DFT results

When PtAc2 (R-3m) is calculated with r2SCAN, the volume is 39.4 Å³ per atom. We ran MACE-MPA-0 (machine-learned potential) on SrGaSnH (P3m1) and found that its volume is 21.9 Å³ per atom. When it is measured, the volume is 22.59 Å³/atom (diffraction). We ran r2SCAN on Cr3Cs2SbTe2 (Amm2) and found that its volume is 33.2 Å³ per atom. We ran PBEsol on ordered Sc0.5Ga0.5N (P3m1) (-3% (0001) biaxial strain) and found that its volume is 12.4 Å³ per atom. We ran SCAN on face-centered cubic Ag and found that its volume is 16.9 Å³ per atom. In the lab, it shows a volume of 17.06 Å³/atom (diffraction). When CsAgZrTe3 (Cmcm) is calculated with r2SCAN, the volume is 34.3 Å³ per atom. We ran GFN1-xTB (tight binding) on zinc-blende AlP (F-43m) (-1% biaxial strain in the (001) plane) and found that its volume is 21.3 Å³ per atom. When Be2W3 (P4/mbm) is calculated with r2SCAN, the volume is 12.4 Å³ per atom. We ran r²SCAN+rVV10 on ordered Nb4Se0.5S0.5 (P4/nmm) and found that its volume is 18.0 Å³ per atom. We ran r2SCAN on fluorite-type PtAl2 (Fm-3m) (at 1.5 GPa) and found that its volume is 17.0 Å³ per atom. Experiment gives PtAl2 (Fm-3m) at ambient pressure a volume of 17.20 Å³/atom (diffraction). When MnRb2Cl5 (Cmc2_1) is calculated with r²SCAN+U+rVV10, the volume is 29.8 Å³ per atom. When Pt2YB2C (I4/mmm) is calculated with r2SCAN, the volume is 12.8 Å³ per atom. We ran PET-MAD-S 1.6 (machine-learned potential) on ZnBeS2 (P3m1) (-1.5% (0001) biaxial strain) and found that its volume is 16.6 Å³ per atom. When delafossite GaCuO2 is calculated with PBEsol+D3(BJ), the volume is 11.0 Å³ per atom. Experiment gives GaCuO2 (R-3m) a volume of 11.32 Å³/atom (diffraction). When OsHfSi (Amm2) is calculated with r2SCAN, the volume is 15.6 Å³ per atom. We ran r²SCAN+rVV10 on ordered Cs0.5Li0.5ReO4 (P-3) and found that its volume is 17.2 Å³ per atom.